Simulation summary

Q: What does r²SCAN+rVV10 give for orthorhombic Cd<sub>14</sub>SnSe<sub>16</sub> (Cmm2)?
A: The theoretical band gap E<sub>g</sub> is 0.9 eV.

Q: What does r²SCAN with independent particles and HSE06's gap, at long wavelengths give for SrSb2Te6Se4 (C2221) (gap: HSE06, wavelength: 589, thickness: 50)?
A: The n(0) (IPA) is 4.09 and the static birefringence Δn (IPA) is 0.283.

Q: What does a hybrid's calculation of manganese's light (HSE06 ΔSCF on r²SCAN+U's structure, scaled to measurement) give for ZnAlON (Pna21)?
A: The emission energy E<sub>em</sub> of Mn²⁺ is 1.993 eV.

Task: estimate the DFT-r2SCAN result for Mg2(SeO3)F2 (Pnma) (at 600 K).
Answer: phonon thermal conductivity along the a axis 3.0 W/m·K, lattice thermal conductivity along the b axis 4.4 W/m·K and lattice part of the thermal conductivity along c 3.0 W/m·K